{"compound": "C17H13NO3", "space_group": "P-1", "method": "r2SCAN+rVV10", "computed band-gap energy [eV]": 1.89}
{"compound": "hexagonal Ni2HfSi", "space_group": "No. 194", "method": "r2SCAN meta-GGA", "computed band-gap energy [eV]": 0.00}
{"compound": "orthorhombic Pu2TcN3", "space_group": "No. 71", "method": "r2SCAN meta-GGA", "computed band-gap energy [eV]": 0.00}
{"compound": "CdIn2UCl8", "space_group": "P2/m", "method": "HSE06 hybrid DFT", "computed band-gap energy [eV]": 2.26}
{"compound": "tetragonal Ca3LaFe4C4", "space_group": "No. 107", "method": "HSEsol", "computed band-gap energy [eV]": 0.00}
{"compound": "monoclinic Li5YO4", "space_group": "No. 10", "method": "r2SCAN meta-GGA", "computed band-gap energy [eV]": 4.87}
{"compound": "cubic InAl3As4", "space_group": "No. 215", "method": "HSEsol", "computed band-gap energy [eV]": 2.08}
{"compound": "monoclinic titanium trisulphide", "space_group": "No. 11", "system": "[100]–[010] shear strain: +1.8%", "method": "MGGAC", "computed band-gap energy [eV]": 0.64, "lab value": "unstrained TiS3 (P21/m): band gap 1.0 eV"}